cubic Sn2Co6B [Fm-3m, no. 225] | r2SCAN | mean atomic volume 11.8 Å3/atom
CoNi2Pt6 [P-1] | r2SCAN | formation energy per atom -0.09 eV atom⁻¹
hexagonal ZnCuPd2Ba4 [P-6m2, no. 187] | r²SCAN+rVV10 | formation energy per atom -0.36 eV atom⁻¹
tetragonal Pd5ZrP [P4/mmm, no. 123] | r2SCAN | ρ × λ (worst axis) 34.3 ×10⁻¹⁶ Ω m²
NaBe2Zn2P3 [R3m], R3m order with 50% unlike pairs | PET-OMat-S+D3(BJ) (machine-learned potential) | energy relative to the R-3m ordering with 67% unlike pairs -16.25 meV per atom
monoclinic IrU [P21/c, no. 14], uniaxial strain ε = +4.5% along [010] | PBEsol | mean atomic volume 19.8 Å3/atom; vs observed: unstrained IrU (P21): volume = 20.57 Å³/atom (diffraction)
NaAlH3 [Imm2] | HSE06 | calculated bandgap 3.17 eV
tetragonal CdNi5P [P4/mmm, no. 123] | r2SCAN | density of states within about 0.2 eV of the Fermi energy 0.845 states/eV per atom | Hill-averaged shear modulus G_H 68.90 GPa | Young's modulus (Voigt–Reuss–Hill average) 183.6 GPa | elastic modulus C11 250.9 GPa | elastic modulus C12 169.3 GPa | elastic modulus C13 135.4 GPa